DFT results

| compound | symmetry | case | observed | functional | remark | result |
|---|---|---|---|---|---|---|
| greenockite (cadmium(II) sulfide) | - | -1% uniaxial strain along [0001] | unstrained CdS (P63mc): thermal conductivity 20 W/(m K) (283 K, handbook value), thermal conductivity 20 W/(m K) (along c, 300 K); unstrained CdS (greenockite, P63mc): thermal conductivity 14 W/(m K) (in the basal plane) | r²SCAN | - | lowest optical phonon at the zone centre (negative if imaginary) 42.05 cm⁻¹; mean lattice thermal conductivity at 300 K 14.47 W/(m K); lattice thermal conductivity across the c axis at 300 K 14.41 W/(m K); lattice thermal conductivity along the c axis at 300 K 14.61 W/(m K); mean lattice thermal conductivity at 300 K with a single isotope of each element 15.23 W/(m K) |
| LaBiO4 | C2/c | - | - | HSE | - | magnetic moment 0.00 μB per atom |
| PdCs₃H₅ | P4/mbm | - | - | r²SCAN | - | elastic constant (C11) 20.3 GPa; elastic constant (C12) 9.5 GPa; elastic constant (C13) 9.1 GPa; elastic constant (C33) 28.5 GPa; elastic constant (C44) 3.3 GPa; elastic constant (C66) 10.8 GPa |
| C₁₅H₁₁NO₃S | P1̄ | - | - | r2SCAN+rVV10 | - | field gradient Vzz (N) -7.85 ×10²¹ V/m²; field gradient's asymmetry (N) 0.42; quadrupole coupling size (N) 3.88 MHz; highest NQR line (N) 3.31 MHz; field gradient Vzz (S) -34.1 ×10²¹ V/m²; field gradient's asymmetry (S) 0.79 |
| In₆YSr | P4/mmm | - | - | r²SCAN | - | unscreened plasma energy of free electrons 5.91 eV; least unscreened plasma energy over polarisations 5.82 eV; lowest plasmon 11.73 eV; plasmonic quality −ε1/ε2 at 633 nm 1.1; sunlight absorbed by an opaque piece 24 %; daylight through a 10 nm film 21 % |
| AuAlTe2 | Pna21 | - | - | HSE | - | computed least direct gap 1.32 eV; density 6.63 g/cm³; energy above competing phases 31 meV/atom |
| Bi₂SnPbK₂ | P3m1 | - | - | TASK | - | computed band gap 0.39 eV |
| Ru₃BaO₉ | P2₁/m | - | - | r²SCAN | - | electrons per atom (filled shells, Ba 5p) 5.9; band centre from the Fermi level (filled shells, Ba 5p) -11.04 eV; electrons per atom (filled shells, Ru 4d) 5.6; band centre from the Fermi level (filled shells, Ru 4d) -4.76 eV; electrons per atom (filled shells, O 2p) 4.8; band centre from the Fermi level (filled shells, O 2p) -3.75 eV |
| Si:H glass (46 at.% H, 1.951 g/cm3) | - | - | - | r2SCAN+rVV10 | a learned potential made the glass; this method failed its lab check; its conductivities tend to be low | Allen-Feldman thermal conductivity at 300 K 0.515 W/(m K); thermal diffusivity at 300 K 0.282 mm²/s |
| anti-Ruddlesden–Popper Ca4As2O | I4/mmm | - | - | r²SCAN | - | field gradient Vzz (As) -4.23 ×10²¹ V/m²; field gradient's asymmetry (As) 0.00; quadrupole coupling size (As) 31.8 MHz; highest NQR line (As) 15.9 MHz; field gradient Vzz (O) 3.82 ×10²¹ V/m²; field gradient's asymmetry (O) 0.00 |
| ordered Hf₀.₅Ti₀.₅Ag₅ | I4/mmm | +0.5% uniaxial strain along [001] | - | r²SCAN | - | volume 17.6 Å³ per atom |
| GaIr₄La₂Sb₃ | P4̄m2 | - | - | r²SCAN | - | electrons per atom (filled shells, La 5d) 2.2; band centre from the Fermi level (filled shells, La 5d) -2.75 eV; electrons per atom (filled shells, La 4f) 0.2; band centre from the Fermi level (filled shells, La 4f) -1.97 eV; electrons per atom (filled shells, Ir 5d) 8.2; band centre from the Fermi level (filled shells, Ir 5d) -2.98 eV |